First-principles data

GdSi2/GaN(10-10) metal-semiconductor junction by DFT-r2SCAN → interfacial energy γ 0.21 J/m²
Ca4PdAu (C2/c) by DFT-r2SCAN → occupation n_4d per Pd atom 9.7, centre of gravity of the occupied Pd 4d states with respect to the Fermi energy -3.05 eV, occupation n_5d per Au atom 9.9, centre of gravity of the occupied Au 5d states with respect to the Fermi energy -4.84 eV
SrLaPd4Ge4 (P4/mmm) by DFT-r2SCAN → modulus of rigidity (G) 39.2 GPa, Young's modulus 104 GPa, ν 0.32, crystal density 7.96 g/cm³, hydrostatic bulk modulus 98.4 GPa, A^U 0.34
Y2Rh2Sb (Immm) by DFT-r2SCAN → first-neighbor distance r(Rh–Rh) 2.65 Å, minimum Rh–Sb interatomic distance 2.70 Å, minimum Y–Rh interatomic distance 2.91 Å
α-Bi5O7I by r2SCAN+rVV10 shifted to the HSE06 gap → threshold energy for direct absorption of 1 per micrometer 3.92 eV, calculated excess of the optical onset over the energy gap 0.21 eV, threshold energy for direct absorption of 10 per micrometer 4.15 eV, direct optical absorption coefficient α at λ = 589 nm 0.00 per μm, theoretical maximum power conversion efficiency of a 0.5 μm thick solar cell from direct absorption 0.1 %
La2S3 (Pnma) by DFT-r2SCAN → ΔEf -2.5 eV atom⁻¹; vs experiment: formation enthalpy = -1184 kJ/mol, or -2.454 eV per atom
marcasite-type RuSb2 by DFT-PBEsol → ΔEf -0.3 eV atom⁻¹; vs experiment: formation enthalpy = -50.39 kJ/mol (powder, high-temperature direct synthesis calorimetry)
LaFeNiP2 (I-4m2) by DFT-r2SCAN → lanthanum electric field gradient (Vzz) -1.47 ×10²¹ V/m², La-site field-gradient asymmetry parameter 0.12, La quadrupolar coupling magnitude 7.30 MHz, highest zero-field quadrupole resonance frequency of the La nuclei 1.56 MHz, iron electric field gradient (Vzz) 2.88 ×10²¹ V/m², Fe-site field-gradient asymmetry parameter 0.01
Ca2IrAl3 (P63/mmc) by DFT-r2SCAN → volume 20 Å^3/atom
LaAlO3 (P-1) by DFT-r2SCAN → energy above hull (E_hull) 122 meV atom⁻¹, cohesive energy per atom 6.70 eV atom⁻¹, crystal density 5.13 g/cm³; vs experiment: LaAlO3 (perovskite, R-3c): density = 6.532 g/cm³ (from unit-cell volume)
CuTa2O6 (Imm2), (100)-oriented surface, 8.5 Å film by DFT-PBEsol → surface electron affinity 6.5 eV
Ga2AlSb3 (I-4m2), Si on Al's site, in the growth that favours it most by r2SCAN+rVV10 with HSE06 band edges → E_f(q = +1, EF = E_VBM) 0.24 eV, E_f(q = 0, EF = E_VBM) 1.31 eV, E_f(q = -1, EF = E_VBM) 2.56 eV, E_f(q = -2, EF = E_VBM) 4.38 eV